Computed values

AuO2F6 (P-1), at 1 GPa by rVV10 => cell volume per atom 13 Å³ per atom; vs expt.: AuO2F6 (P-1) at ambient pressure: volume 13.06 Å³/atom (diffraction)
Ag1 Bi2 Li1 Se4 (P2/m, no. 10) by PET-OMat-S (machine-learned potential) => G_VRH 18.01 GPa, VRH Young's modulus 47.87 GPa, Poisson's ratio (Voigt–Reuss–Hill average) 0.329, longitudinal sound velocity vl (polycrystalline) 3.170 km s⁻¹, transverse sound velocity vt of the polycrystalline aggregate 1.600 km s⁻¹, ΘD (elastic) 182.6 K
Hf3 S5 Se1 (R3, no. 146) by LDA => cell volume per atom 21 Å³ per atom
Ca6 Li2 Mg3 S12 Zr1 (Cm, no. 8) by DD-RSH-CAM with spin-orbit coupling => theoretical energy band gap 3.5 eV
L12 Fe₃Pt, (110) biaxial strain, ε∥ = +2.4%, ε⊥ = 0 by MEAM (force field) => lowest optical-branch frequency at the BZ center (negative for an imaginary mode) 129.8 1/cm
Ni1 O9 P3 (P1̄, no. 2) by r2SCAN+U => ΔE_hull 90 meV atom⁻¹, D_calc 3.08 g/cm^3
Sn2Sb2Se5 (Pnma) by HSE06 => cell volume per atom 29 Å³ per atom
DyPtGe (Pnma) by r2SCAN => interband ε2 averaged over 800–2500 nm 20
Ba1 Ga2 Pt2 (Fddd, no. 70) by r2SCAN => magnitude of CQ(Ga) 46.9 MHz, highest Ga NQR frequency 25.1 MHz
Cl4 Na1 Rb1 Sr1 (P2₁/m, no. 11) by r2SCAN+rVV10 => magnitude of CQ(Na) 2.77 MHz, highest Na NQR frequency 1.41 MHz, Vzz(Sr) 5.18 ×10²¹ V/m², strontium electric field gradient (EFG) asymmetry parameter 0.79, magnitude of CQ(Sr) 38.2 MHz, highest Sr NQR frequency 6.04 MHz
Ba6 S2 Se1 Te3 (C2/m, no. 12), vacancy on the Ba sublattice (V_Ba), crystallographic position 8j, x/a = 0.25, y/b = 0.33, z/c = 0.73 by r2SCAN+rVV10 with HSE06 band edges => no-phonon line energy for electron trapping by the defect in charge state -1 1.47 eV, relaxation energy E_rel (electron capture, initial charge -1) 0.40 eV, average phonon energy for electron capture in charge state -1 14 meV, lower bound on the electron–phonon coupling strength (Huang–Rhys S) for electron capture at defect charge -1 27.7, classical energy barrier to non-radiative electron capture by the defect in charge state -1 0.73 eV, luminescence peak if a centre of charge -1 captures an electron radiatively 1.08 eV
Al2 B1 Ga1 P4 (Imm2, no. 44) by PBEsol => formation energy from the elements 0.0 eV atom⁻¹